DFT results

[DFT (r2SCAN)] Ti8C4N in R-3m: ΔH_f = -1.0 eV atom⁻¹
[r²SCAN+rVV10] C13H15CdI2N5 in P-1: ΔE_hull = 199 meV per atom, cohesive energy per atom = 4.63 eV atom⁻¹, mass per unit volume = 2.39 g/cm³, energy of formation including the spin-orbit interaction = -0.083 eV atom⁻¹
[r²SCAN+rVV10] Ba2SrCaS4 in P2/m, at 300 K: frequency ω at which the normalized cumulative κ_L reaches 50% = 41 cm^-1, frequency ω at which the normalized cumulative κ_L reaches 90% = 106 cm^-1
[DFT (r2SCAN)] Ce4CO3 in R-3m: (ρλ)_max (worst transport axis) = 24.3 ×10⁻¹⁶ Ω m²
[r²SCAN shifted to the HSE06 gap] GaZnLiF6 in P42nm: ordinary refractive index at 589 nm = 1.46, real part of the refractive index for E ∥ c at 589 nm = 1.48
[DFT (r2SCAN)] Sc4GaC2Bi in P-6m2: V/N = 18 Å3/atom
[r²SCAN with HSE06 band edges] TiMgCu2S4 in I-42m, Va_{Mg} (remark: further charges may be stable): ZPL energy for electron capture by the 0 charge state = 1.57 eV, structural relaxation energy after a defect of charge 0 captures an electron = 1.91 eV, ⟨ħω⟩ (e⁻ capture, initial q = 0) = 16 meV, lower bound on the electron–phonon coupling strength (Huang–Rhys S) for electron capture at defect charge 0 = 122.2, classical NMP barrier (e⁻ capture, initial charge state 0) = 0.02 eV
[Boltzmann equation in r²SCAN+rVV10] NiAs-type magnesium telluride: r2SCAN BTE coherent share of κ_lat at 300 K = 4.57 %, lattice thermal conductivity anisotropy ratio κ_max/κ_min at 300 K (BTE, r2SCAN) = 1.49, lowest directional κ_L at 300 K (r2SCAN, phonon BTE) = 2.52 W/m-K, average phonon linewidth-to-frequency ratio at 300 K from the Boltzmann transport equation with r2SCAN = 4.62 %, lattice thermal conductivity (κ_xx + κ_yy + κ_zz)/3 at 300 K (r2SCAN, BTE) = 2.93 W/m-K
[DFT (r2SCAN)] SnIn2Ca5 in I4/mcm: incompressibility = 30 GPa
[hybrid DFT (HSE06)] Mo4BiCs5O16 in C2/c, Nb_{Mo}, at (0.21, 0.31, 0.64), Wyckoff 8f: charge-state transition level (1+/2+) referenced to the VBM = 0.83 eV, charge-state transition level (1+/2+) under the CBM = 4.04 eV, charge-state transition level (1−/1+) referenced to the VBM = 1.38 eV, charge-state transition level (1−/1+) under the CBM = 3.49 eV
[DFT (r2SCAN)] InRhLa4Ge4 in C2/m: incompressibility = 70 GPa
[r²SCAN+rVV10] YLa4Se5 in I4/m: stiffness matrix element C16 = 32.5 GPa
[r²SCAN+rVV10] C16H16BrNO2 in P-1: effective electron mass at 6° to the a* axis = 2.4 mₑ, m_e* (18° from [011]) = 3.6 mₑ, effective mass of electrons at an angle of 20° to the crystallographic b axis = 12 mₑ
[DFT (r2SCAN)] vanadium nitride in I41md: bandgap pressure coefficient α_P = 0.2 meV/GPa, calculated band gap volume deformation potential = -0.08 eV, calculated dE_g^dir/d ln V = 0.25 eV, hydrostatic bulk modulus = 356 GPa; vs measured: VN (Fm-3m): bulk modulus = 267.7 GPa (film, from elastic constants measured by line-focus acoustic microscopy)
[r²SCAN with HSE06 band edges] MgB2C2 in Cmce, Be_{B}, at (0, 0.09, 0.22), Wyckoff 8f, defect E_form minimized over allowed chemical potentials (remark: further charges may be stable): defect formation energy of the 0 charge state for E_F at the valence band edge = 2.87 eV, defect formation energy of the -1 charge state for E_F at the valence band edge = 3.20 eV
[DFT (r2SCAN)] Au3Y2La3 in Immm: La 5d projected DOS at the Fermi level (states/eV per La atom) = 1.04, La 4f projected DOS at the Fermi level (states/eV per La atom) = 0.12, Y 4d projected DOS at the Fermi level (states/eV per Y atom) = 1.00, Au 5d projected DOS at the Fermi level (states/eV per Au atom) = 0.089
[DFT (r2SCAN)] Sn3Pd5Ca in Cmcm: Bader partial charge averaged over Ca sites = 1.45 e, Bader partial charge averaged over Pd sites = -0.53 e, Bader partial charge averaged over Sn sites = 0.40 e
[hybrid DFT (HSE06)] CaLiSb in Pnma: calculated direct band gap = 1.22 eV, calculated fundamental gap including spin–orbit effects = 1.06 eV, calculated min. direct gap (incl. SOC) = 1.06 eV
[r²SCAN+rVV10] K3NpCl6 in R-3: Np local moment = 3.69 μ_B
[DFT (r2SCAN)] Al2Ga2Zn5 in Imma: reflectance (λ = 450 nm) = 86 %, reflectance (λ = 550 nm) = 85 %, reflectance (λ = 633 nm) = 84 %, reflectance (λ = 650 nm) = 84 %
[DFT (r2SCAN)] Mg2Zr3Pd3 in P63/mcm: intraband plasma frequency = 2.79 eV, Fermi velocity v_F (rms) = 2.26 ×10⁵ m/s, product of resistivity and mean free path = 15.9 ×10⁻¹⁶ Ω m², minimum plasma frequency = 2.51 eV, largest principal value of ω_p = 3.29 eV, figure of merit ρλ along the optimal transport axis = 12.0 ×10⁻¹⁶ Ω m²
[DFT (r2SCAN)] AuCuO2 in P63/mmc: V_zz at the Cu nucleus = 0.65 ×10²¹ V/m², Cu quadrupolar asymmetry parameter η_Q = 0.00, size of the Cu NMR quadrupolar coupling C_Q = 3.44 MHz, highest ν_NQR(Cu) = 1.72 MHz, V_zz at the O nucleus = 6.99 ×10²¹ V/m², O quadrupolar asymmetry parameter η_Q = 0.00
[DFT (r2SCAN)] Al2AgCa in R-3m: ΔH_f = -0.3 eV atom⁻¹
[DFT (r2SCAN)] Ag2PdBa8 in C2/m: incompressibility = 13 GPa